compound & space group & system & functional & remark & result & experiment \\
\hline
PbCu$_{2}$S$_{2}$Te & #44 & at 0.5 GPa & DFT (PBEsol) & - & volume 22.7 Å³ per atom & - \\
Y$_{2}$LiO$_{3}$ & #71 & - & DFT (r2SCAN) & - & density 5.43 g/cm³; energy above competing phases 103 meV/atom; cohesive energy 6.18 eV/atom; states at Fermi level 0.18 per eV per atom & - \\
K$_{2}$ZnSe$_{2}$O$_{6}$ & #166 & - & DFT (r2SCAN) & - & electrons per atom (filled shells, K 3p) 6.0; band centre from the valence band top (filled shells, K 3p) -11.70 eV; electrons per atom (filled shells, Zn 3d) 10; band centre from the valence band top (filled shells, Zn 3d) -4.01 eV; electrons per atom (filled shells, Se 4p) 2.2; band centre from the valence band top (filled shells, Se 4p) -4.55 eV & - \\
YPSe$_{3}$S & #2 & (010) surface, Se-terminated, with Se and PSe beneath & r2SCAN+rVV10 & - & outer atoms move out from slab middle (Se) -0.01 Å & - \\
rock-salt zinc oxide & - & - & DFT-LDA & - & Poisson's ratio (Hill average) 0.316; longitudinal speed of sound in a polycrystal 6.885 km/s; transverse speed of sound in a polycrystal 3.574 km/s; elastic Debye temperature 564.8 K & ZnO (P63mc): Poisson's ratio = 0.345 (isotropic average of measured elastic constants), Debye temperature = 416 K; ZnO (zincite, P63mc): longitudinal speed of sound = 6.4 km/s, transverse speed of sound = 2.95 km/s \\
BeZnGe$_{2}$N$_{4}$ & #82 & hole-type charge carriers & r2SCAN+SOC & - & highest power factor over relaxation time (300 K) 20 ×10¹⁰ W/(m K² s); highest power factor over relaxation time (600 K) 62 ×10¹⁰ W/(m K² s); highest power factor over relaxation time (900 K) 99 ×10¹⁰ W/(m K² s) & - \\
PbHSe & #14 & - & r2SCAN shifted to the HSE06 gap+SOC & - & refractive index at long wavelengths 3.31; electronic permittivity 11.0; refractive index at 589 nm 4.29; birefringence at long wavelengths 1.209; birefringence at 589 nm 2.444; onset of direct absorption at 1 per μm 1.34 eV & - \\
CsBr$_{4}$Cl & #141 & - & r2SCAN+rVV10 & - & electron effective mass 0.26 electron masses & - \\
silver tungsten sulfide & #121 & on the lattice of Ag2WSe4 & r2SCAN+rVV10 & - & lowest optical phonon at the zone centre (negative if imaginary) 45.65 cm⁻¹ & - \\
Zn$_{4}$BeMgS$_{6}$ & #156 & - & DFT (r2SCAN) & - & lowest optical phonon at the zone centre (negative if imaginary) 42.07 cm⁻¹; mean lattice thermal conductivity at 300 K 11.53 W/(m K); lattice thermal conductivity across the c axis at 300 K 13.22 W/(m K); mean lattice thermal conductivity at 300 K with a single isotope of each element 12.13 W/(m K) & - \\
AlAuHf & #187 & $\mathrm{V_{Au}}^{0}$ defect, 36-atom cell, from the pure elements & SCAN+rVV10 & doubtful: it includes the strain energy of another functional's geometry & formation energy 3.40 eV & - \\
PdSb$_{2}$S$_{4}$ & #14 & - & r2SCAN+rVV10 & - & elastic constant (C46) -1.3 GPa & - \\
GaZnNiMn & #216 & - & DFT (r2SCAN) & - & wavelength (dip in reflectance) 550 nm; reflectance (dip in reflectance) 34 % & - \\
ScCuSrS$_{3}$ & #63 & n-type carriers & HSE06+SOC & - & Seebeck coefficient at 600 K (doping 1e+18 per cm³) -544 μV/K; Seebeck coefficient at 600 K (doping 1e+19 per cm³) -348 μV/K; Seebeck coefficient at 600 K (doping 1e+20 per cm³) -165 μV/K; Seebeck coefficient at 600 K (doping 1e+21 per cm³) -53 μV/K & - \\
Au$_{3}$NiBa$_{8}$ & #21 & - & DFT (r2SCAN) & metallic, and in good metals electrons carry most of the heat & bulk over shear modulus 1.86; longitudinal sound speed 2.19 km/s; transverse sound speed 1.22 km/s; mean sound speed 1.36 km/s; Debye temperature 111 K; minimum lattice thermal conductivity 0.19 W/(m K) & - \\
ZnSr$_{3}$Sb$_{2}$O$_{9}$ & #164 & n-type carriers & r2SCAN+SOC & - & highest power factor over relaxation time (300 K) 2.0 ×10¹⁰ W/(m K² s); highest power factor over relaxation time (600 K) 5.6 ×10¹⁰ W/(m K² s); highest power factor over relaxation time (900 K) 10 ×10¹⁰ W/(m K² s) & - \\